Computed values

Mg/In co-doped cubic GaN (10^16.5 cm⁻³ Mg, 10^19 cm⁻³ In) annealed at 900 °C after growth at 1400 °C, anion share 1 and a hydrogen pressure of 10^−1 bar was studied in VASP (PBEsol with hybrid band edges) (remark: hydrogen from H2 or its compound with the anion, whichever gives it the lower chemical potential), where its acceptor level equals 0.127 eV. PtBi (P63/mmc) (on the lattice of PtSn) was studied in DFT (PBE) (remark: doubtful), where its mean Fermi velocity equals 8.722 10⁵ m/s. Within r2SCAN+rVV10, ZrSnO3 (R3m) is found to have a density of 5.90 g/cm³ and a cohesive energy of 6.28 eV/atom. Within r2SCAN+U, AcFeO2 (R-3m) is found to have a largest atomic moment of 2.92 μB, a magnetisation of 0.00 T and a lead of parallel spins over the best other order of -211.4 meV per magnetic atom. As measured, CdSe (F-43m) has a band gap of 1.7 eV (sphalerite, 300 K, direct). Within hybrid DFT (HSE06), zinc-blende CdSe is found to have a theoretical band gap of 1.5 eV. As measured, unstrained Ti (P63/mmc) has a plasma energy of 2.52 eV (Drude fit by eye to infrared optical constants). fcc Ti (-0.8% biaxial strain in the (111) plane) was studied in DFT (PBE), where its density of states within about 0.2 eV of the Fermi level equals 1.707 states/eV per atom, its mean Fermi velocity equals 3.408 10⁵ m/s, its Drude plasma energy (mean over directions) equals 5.813 eV, its Drude plasma energy (in the basal plane) equals 5.784 eV, its Drude plasma energy (along c) equals 5.871 eV and its resistivity times mean free path, ρλ (mean over directions) equals 5.434 10⁻¹⁶ Ω m². Sn2SbTaO6 (Pmm2) was studied in revTPSS (remark: doubtful: it includes the strain energy of another functional's geometry), where its formation energy equals -1.6 eV/atom. CdMg2S3 (I-4m2) was studied in rev-vdW-DF2, where its volume equals 24 Å³/atom. Within DFT (r2SCAN), KLiBaZnF6 (F-43m) (remark: without LO-TO splitting) is found to have a highest zone-center phonon of 477 cm-1. Within r2SCAN+rVV10, Mn2NiP (P4/nmm) is found to have a density of 7.22 g/cm³, an energy above competing phases of 239 meV/atom, a cohesive energy of 4.15 eV/atom and a states at Fermi level of 0.50 per eV per atom. Within our DFT code (PBEsol), SiO2: α-quartz with 1 O, 1 P and 3 H added, and 1 Si removed, in charge state +1, structure a8c94d is found to have an energy from the start of -0.81 eV. Within VASP (PBE+U), NiO/MgO/Ag(100) under 1.5% tensile strain is found to have a work function of 3.79 eV, an ordering energy of 42.0 meV and a work of separation of 0.367 J/m². As measured, FeSi (P213) has a bulk modulus of 184.7 GPa (B20, powder, 300 K, X-ray diffraction in diamond anvil cell). Within DFT (PBEsol), naquite (FeSi) is found to have a bulk modulus of 240 GPa. K2Lu5Au3O10 (R-3m) was studied in hybrid DFT (HSE06), where its theoretical least direct gap equals 3.59 eV. When Pb (Fm-3m) is measured, the band gap is 0 eV (a metal, no gap). Within MS2, hcp Pb (P63/mmc) is found to have a theoretical band gap of 0.0 eV. SnSe, doped with 10^20.35 cm⁻³ Na, grown at 600 °C with anion share 1 was studied in HSE (33% exact exchange) defect energies in mass action, where its log10 of the holes per cm³ equals 20.34, its log10 of the compensating charge per cm³ equals 18.38 and its supersaturation equals 0.195 eV. Experimentally, MgGeN2 (Pna21) has a band gap of 4.28 eV (film, optical transmittance). Within PBE0@PBE, MgGeN2 (R3m) (+0.75% biaxial strain in the (0001) plane) is found to have a theoretical band gap of 2.0 eV. Experimentally, TiN (Fm-3m) has a volume of 9.51 Å³/atom (diffraction). TiN was studied in DFT (PBE), where its volume equals 10 Å³/atom. Fe(CN)2 (P42/mnm) was studied in r2SCAN+rVV10, where its volume equals 12 Å³/atom. K3V(O2)4 (I-42m) was studied in DD-r2SCANH, where its theoretical band gap equals 5.3 eV. HfCu2Si2 (I4/mmm) was studied in DFT (PBEsol), where its theoretical band gap equals 0.0 eV. GeSi3 (Fmm2) (-1% uniaxial strain along [100]) was studied in GFN1-xTB (tight binding) (remark: doubtful: the gap is so narrow that the bands may be crossed or inverted), where its theoretical band gap equals 0.0 eV. Mn2F5 (Pc) was studied in r2SCAN+U+rVV10, where its formation energy equals -2.8 eV/atom. Within HSE06@PBE, NaSrAs (P-62m) is found to have a theoretical band gap of 1.7 eV. Within DFT (r2SCAN), KNb4O6 (P4/mmm) is found to have a shear modulus of 107 GPa and a Young's modulus of 273 GPa. Cs2AgAlAs2 (Ibam) was studied in r2SCAN+rVV10, where its magnetic moment equals 0.0 μB/atom. Within DFT (r2SCAN), Th3CoIr2Ga3 (P-62m) (no spin) is found to have a bulk modulus of 133 GPa. Na3Li2ReO6 (C2/m) was studied in DFT (r2SCAN), where its electron effective mass equals 2.33 m_e. Zn2B2O5 (P-1) was studied in DFT (r2SCAN), where its magnetic moment equals 0.0 μB/atom. A (100)-oriented surface of TaMnSi4 (C2/m) (15.6 Å film) was studied in DFT (PBEsol), where its work function equals 4.8 eV. Within DFT (r2SCAN), Ni2SnSb3As2 (P-1) is found to have a density of 7.11 g/cm³, an energy above competing phases of 54 meV/atom, a cohesive energy of 3.37 eV/atom and a states at Fermi level of 0.32 per eV per atom. Within r2SCAN+rVV10, NaPH2Se4 (Fdd2) is found to have a formation energy of -0.3 eV/atom.